hexagonal LaLuO3 (P6_3/mmc) by HSE06 => average volume per atom 16.2 Å³ per atom
orthorhombic Ba3La (Pmm2) by HSE06 => average volume per atom 56.7 Å³ per atom
monoclinic Sr2Ru3O8 (C2/m) by r2SCAN => average volume per atom 13.8 Å³ per atom
CsMgSbCl6 (P312) by r2SCAN+rVV10 => average volume per atom 33.2 Å³ per atom
monoclinic Ti2MnSe3S3 (Cm) by rVV10 => average volume per atom 20.6 Å³ per atom
hcp Fe (P63/mmc), +0.75% biaxial strain in the (11-20) plane by PBEsol => average volume per atom 9.9 Å³ per atom [lab value: unstrained Fe (Im-3m): volume 11.70 Å³/atom (8 K, diffraction)]
monoclinic MnPdAu4 (C2/m) by r2SCAN => average volume per atom 16.9 Å³ per atom
tetragonal ordered Cd0.5Hg0.5Te (P4/mmm) by HSE06 => average volume per atom 28.0 Å³ per atom
monoclinic Ag3In2GaSe6 (C2) by r2SCAN+rVV10 => average volume per atom 26.5 Å³ per atom
triclinic C6H18N8O6Te2 (P-1) by rVV10 (remark: doubtful: two programs disagree under rVV10) => average volume per atom 9.9 Å³ per atom
tetragonal MgYZr2C (P4/mmm) by PET-OMAD-S (machine-learned potential) => average volume per atom 20.3 Å³ per atom
vulcanite CuTe (Pmmn), +1.5% biaxial strain in the (001) plane by HSE06+D3(BJ) => average volume per atom 20.8 Å³ per atom [lab value: unstrained CuTe (Pmmn): volume 22.45 Å³/atom (diffraction)]
rhombohedral SrNiBr6 (R-3m) by PBEsol => average volume per atom 28.1 Å³ per atom
rhombohedral Zn4Hg3S6Se (R3m), under 1 GPa pressure by PBEsol => average volume per atom 21.8 Å³ per atom
monoclinic RbBaScSi3O9 (P2_1/c) by r2SCAN => average volume per atom 14.1 Å³ per atom [lab value: volume 14.05 Å³/atom (diffraction)]
monoclinic ordered Mg0.25Cd0.5Hg0.25Te (Pm) by r2SCAN => average volume per atom 34.9 Å³ per atom